Simulation summary

When NiMnS4 [No. 12] (calculated at 300 K) is calculated with r2SCAN+rVV10, the median free path of the heat carriers is 78 nm, the median group velocity vg of the heat carriers is 3.2 km s⁻¹ and the median lifetime of heat-carrying phonons is 20 ps.
We ran PBEsol on the (100) surface of BaRhIrSn2 [I-4m2] (8.9 Å film) and found that its surface energy is 1.04 J m⁻².
We ran r2SCAN on NaCr2Te4 [No. 10] and found that its bulk modulus B0 is 28 GPa.
We ran r2SCAN with HSE06 band edges on Sn-site Sm in ordered BeSn0.5Ge0.5P2 [No. 82] and found that its reorganisation energy λ for electron capture by a centre of charge 0 is 0.33 eV, its avg. phonon energy (e⁻ capture at q = 0) is 31 meV and its photoluminescence linewidth at room temperature for recombination of a conduction-band electron with the defect in charge state 0 is 0.32 eV.
We ran r2SCAN on Au2O3 [No. 43] (calculated at 600 K) and found that its lattice thermal conductivity along the a axis is 22 W/m-K, its lattice thermal conductivity along [010] is 17 W/m-K and its κL along c is 8.2 W/m-K.
We ran r2SCAN+SOC on holes in ordered GeSe0.25S0.75 [No. 2] (remark: The undoped crystal's own electrons and holes change the coefficient by 10 μV/K or more up to 10¹⁸ per cm³ at 900 K, and the second set's often at heavier doping and lower temperature too. Those values hang on the gap, and on giving electrons and holes the same relaxation time. r2SCAN usually makes a gap too narrow. HSE06 gives these bands a gap of 1.60 eV) and found that its thermopower at 600 K for a doping level of 1e+18 cm⁻³ is 634 μV/K, its thermopower at 600 K for a doping level of 1e+19 cm⁻³ is 437 μV/K, its thermopower at 600 K for a doping level of 1e+20 cm⁻³ is 250 μV/K and its thermopower at 600 K for a doping level of 1e+21 cm⁻³ is 110 μV/K.
When Ni6Cu5Zn [No. 71] is calculated with r2SCAN, the NN Ni–Cu separation is 2.46 Å and the NN Ni–Zn separation is 2.49 Å.
We ran r2SCAN on Nb2WSi6 [No. 21] (remark: metallic, and in good metals electrons carry most of the heat) and found that its electronic thermal conductivity from the Wiedemann–Franz law at room temperature is 17 W/m-K, its bulk/shear modulus ratio is 1.26, its vl is 7.65 km s⁻¹, its transverse sound velocity is 4.76 km s⁻¹, its average elastic wave velocity vm is 5.24 km s⁻¹, its Debye temperature TD is 646 K and its κ_min is 1.6 W/m-K.
When Zr2SnC MAX phase [P63/mmc] is calculated with r2SCAN+rVV10, the crystal cohesive energy is 6.70 eV per atom.
We ran r2SCAN on CaAu6Ge2 [No. 123] and found that its CIELAB lightness is 82, its CIE 1976 a* coordinate is 2, its CIELAB b* is 2 and its chroma C* is 3.
When C28H28Br2Cd2N4O10 [No. 2] is calculated with r2SCAN+rVV10, the stiffness matrix element C24 is 2.8 GPa, the stiffness matrix element C25 is -2.6 GPa, the stiffness matrix element C26 is 13.9 GPa, the stiffness matrix element C34 is 2.2 GPa, the stiffness matrix element C35 is -2.8 GPa and the stiffness matrix element C36 is 1.8 GPa.
We ran PBEsol on Mg2Cu3As [No. 166] (remark: without LO-TO splitting) and found that its highest optical phonon frequency at Γ is 292 1/cm.
When kesterite Cu2ZnGeS4 [I-4] is calculated with HSE06, the calculated Eg^dir is 1.91 eV and the calculated band-gap energy (incl. SOC) is 1.91 eV. When it is measured, the band gap is 2.25 eV (single crystal, spectroscopic ellipsometry at room temperature) and the band gap is 1.85 eV (kesterite, direct).
When FeReF6 [No. 12] is calculated with r2SCAN+U, the E_f is -2.41 eV per atom.
When V(PO4)(OH) [No. 15] is calculated with r2SCAN+U, the hole effective density of states (Nv) at room temperature is 1.6e+21 cm⁻³, the VB1–VB2 splitting in the spin channel of the VBM is 0.04 eV and the splitting between the highest spin-up and highest spin-down valence states is 0.76 eV.
We ran r2SCAN on AmCm3Zr4O14 [No. 166] and found that its calculated Eg^dir is 0.90 eV.
When Ti(0001) on La2O3(0001) (A-type sesquioxide structure) is calculated with r2SCAN+rVV10, the metal–substrate distance is 1.19 Å.
When N-site P in Zr3SnN [No. 63] (1 in every 6 substituted) is calculated with HSE06, the N(E) within ~0.4 eV of EF is 0.377 states/eV per atom.
When the junction between ZnxMg1−xTe (x = 0.75) and InAs, strained to InAs (110) is calculated with HSE06+SOC, the valence-band offset (Zn0.75Mg0.25Te minus InAs) is -0.238 eV, the calculated Eg(Zn0.75Mg0.25Te) is 2.148 eV and the calculated Eg(InAs) is 0.300 eV.
When CuPtSbSe3 [P212121] is calculated with r2SCAN, the hole effective mass along [010] is 0.80 m_0, the hole mass parallel to the c-axis is 0.89 m_0 and the mh* along a is 1.1 m_0.
We ran r2SCAN with HSE06 band edges on Ge-site Sb in Cu2HgGeSeS3 [No. 8] and found that its unpaired electron count at charge +1 is 0.00 and its unpaired electron count at charge 0 is 1.
We ran r2SCAN+rVV10 on GaSnTe [R-3m] and found that its NN Ga–Sn separation is 2.61 Å and its NN Ga–Te separation is 2.74 Å.
When In6GaP7 [No. 1] is calculated with mBEEF, the calculated largest Eg near the Fermi energy is 1.273 eV and the calculated ε(lowest unoccupied) − ε(highest occupied) is 1.273 eV.
When BaGa2As2O7 [No. 155] is calculated with r2SCAN (remark: signs depend on the cell's orientation), the nonlinear optical coefficient d11 is -2.24 pm/V.
When La2Ir2Te [No. 194] is calculated with r2SCAN+rVV10, the interband contribution to ε2 at 3 eV is 18 and the interband contribution to ε2 at 5 eV is 8.1.
When Mg2NiCu [No. 123] is calculated with r2SCAN, the E_f is -0.07 eV per atom.
We ran r2SCAN on TiIrAl [No. 189] and found that its size of the Al NMR quadrupolar coupling CQ is 8.14 MHz and its highest-frequency Al NQR line is 2.38 MHz.
When CuSb2 [No. 225] is calculated with r2SCAN+rVV10, from the Fermi surface, the average unscreened plasma frequency is 9.63 eV.
We ran r2SCAN on Ta5Nb5Mo2 [C2/m] and found that its NN Ta–Mo separation is 2.76 Å, its NN Nb–Mo separation is 2.78 Å, its distance between nearest niobium atoms is 2.80 Å and its distance between nearest tantalum atoms is 2.85 Å.
When Sc2PN [No. 123] is calculated with optB88-vdW, the N(E) within ~0.2 eV of EF is 0.075 states/eV per atom.
We ran r2SCAN on CsK2TcO4 [No. 121] and found that its bulk modulus B0 is 33 GPa.
We ran rVV10 on ordered In0.75Ga0.25Se0.75S0.25 [No. 8] (uniaxial strain ∥ [001]: +1.5%, transverse dimensions constant) and found that its energy relative to the unstrained structure is 1.315 meV/atom and its longitudinal stress in uniaxial tension (+) or compression (−) is 0.972 GPa.